1. orthorhombic Zn2Au3La2 in No. 63: r²SCAN plasma frequency 3.28 eV, rms Fermi velocity 3.98 ×10⁵ m/s, resistivity times mean free path 19.8 ×10⁻¹⁶ Ω m², lowest plasma frequency 2.08 eV, highest plasma frequency 4.42 eV, resistivity times mean free path along best axis 11.8 ×10⁻¹⁶ Ω m²
2. tetragonal Pt4Mg5Y9 in No. 123: r²SCAN interband ε2 (3 eV) 9.6, interband ε2 (5 eV) 6.6
3. monoclinic NbInO4 in No. 12: r²SCAN (remark: without LO-TO splitting) highest zone-center phonon frequency 895 cm-1; vs experimental value: NbInO4 (P2/c): highest zone-centre phonon = 817 cm⁻¹ (powder, Raman spectroscopy)
4. hexagonal Co(0001) deposited on orthorhombic YGe(001): r²SCAN+rVV10 work of separation 2.54 J/m², shortest distance across 2.40 Å, contact potential 1.82 eV
5. triclinic MoYbO4Cl in No. 2, at 300 K: r²SCAN cubic forces at classical thermal displacements percent of harmonic 14, four phonon percent of heat carrying phonons scattering 16, tunnelling percent of conductivity 10
6. 51R-SiC in No. 160: r²SCAN (remark: without LO-TO splitting) highest zone-center phonon frequency 969 cm-1; vs experimental value: SiC (3-layer polytype, F-43m): highest zone-centre phonon = 795 cm⁻¹ (Raman)
7. orthorhombic FeGd3O6 in No. 36, at 600 K: r²SCAN+U lattice thermal conductivity (a) 2.4 W/(m K), lattice thermal conductivity (b) 2.1 W/(m K), lattice thermal conductivity (c) 3.1 W/(m K)
8. orthorhombic PdZnSr2O5 in No. 36, lithium-for-zinc substitution, in equilibrium with the phases into which the crystal would decompose: r²SCAN with HSE06 band edges (remark: further charges may be stable) formation energy with Fermi level at valence band top (charge +1) 0.75 eV, formation energy with Fermi level at valence band top (charge -1) 2.07 eV